For No, the first ionization potential is 639 kJ/mol. Lr's first ionization potential is 479 kJ/mol.